At the r2SCAN level, orthorhombic Zr2Co (Pnma) shows a calculated energy gap of 0.00 eV. Experiment gives Zr2Co (I4/mcm) a band gap of 0 eV (a metal, no gap).
According to r2SCAN+rVV10, monoclinic Al2Te5 (C2/m) has a m_dh* of 1.3 m_0, a 300 K effective density of valence-band states N_V of 3.7e+19 cm⁻³ and a valence-band separation E_v1 − E_v2 of 0.23 eV.
According to r2SCAN+rVV10, trigonal Ba3Mg2Cu2Sb4 (P-3m1) has a Pugh's ductility index (B/G) of 1.48, a longitudinal speed of sound of 4.04 km/s, a S-wave velocity V_S of 2.41 km/s, an average speed of sound of 2.66 km/s, a Debye characteristic temperature of 255 K and a κ_L,min of 0.51 W m-1 K-1.
According to GW (G0W0@HSE06), W2MoSe6 (P-6m2) (-1.5% biaxial strain in the (0001) plane) has a calculated minimum direct band gap of 2.282 eV.